DFT results

compound; symmetry; theory; remark; result; measured
Rh(001) on diamond-type C(110); -; r2SCAN+rVV10; this method failed its lab check; "ideal work of separation 5.22 J m⁻²; min(W_sep, 2γ_metal) 5.22 J m⁻²; Young contact angle θY 46 degrees"; Rh on C (graphite): work of adhesion 3.185 J/m² (2273 K, liquid metal, carbon-free melt, non-equilibrium contact)
luzonite-type In₀.₇₅Ga₀.₂₅As; P4̄3m, no. 215; r2SCAN+rVV10; -; theoretical bandgap energy 0.3 eV; In0.75Ga0.25As (alloy, F-43m): band gap 0.57 eV (13 K, photoluminescence)
tetragonal NiTiTeO₆; P4₂nm, no. 102; r2SCAN+U with the gap of HSE06, with independent particles; -; "film extinction coefficient at 248 nm 0.72; film refractive index at 248 nm 2.78"; -
orthorhombic Ca₃Mg₉Ag₂; Immm, no. 71; r²SCAN; -; "average net Bader charge per Ca atom 1.29 e; average net Bader charge per Mg atom 0.21 e; average net Bader charge per Ag atom -2.87 e"; -
tetragonal InO; I4/mmm, no. 139; GW (G0W0@r2SCAN); -; theoretical bandgap energy 1.9 eV; -
monoclinic FrSeO₂F; P2₁/m, no. 11; r²SCAN; -; "energy above the ground-state hull 0.0 meV/atom; ρ_calc 4.85 g cm⁻³; formation energy with SOC -1.622 eV per atom"; -
hexagonal Sr₄OI₆; P6₃mc, no. 186; r2SCAN+rVV10; -; electron effective mass m* 0.92 m_0; -
Li2NbBiO6; R-3; r²SCAN; -; "lowest q = 0 optical phonon frequency ν_opt (minus sign if imaginary) 120.8 cm^-1; average lattice thermal conductivity at 300 K 5.158 W/m·K; κph(300 K) perpendicular to the c axis 4.897 W/m·K; lattice thermal conductivity κL along c at 300 K 5.679 W/m·K; orientation-averaged phonon thermal conductivity at 300 K for isotopically pure material 5.164 W/m·K"; -
C2/c Ta2O5(100) on P63/mmc Ru(0001); -; r2SCAN+rVV10; "an idealized interface; this method failed its lab check"; "static (relaxed-ion) inverse interfacial capacitance -0.9 m²/F; relaxed-ion interfacial contribution to the equivalent oxide thickness -0.3 Å"; -
Ce2MgCu2; P4/mbm; r²SCAN; -; ρ_calc 6.13 g cm⁻³; -
triclinic Ba₂Cu₂RhF₁₂; P1̄, no. 2; r²SCAN; -; "C11 92.2 GPa; C12 51.8 GPa; C13 50.8 GPa; C22 106 GPa; C23 45.9 GPa; C33 87.7 GPa"; -
BaAg2BiSb; P4/nmm; r2SCAN+rVV10; -; "hyperbolic spectral bandwidth Δ(ħω) 0.72 eV; average interband ε₂ between 800 and 2500 nm 13"; -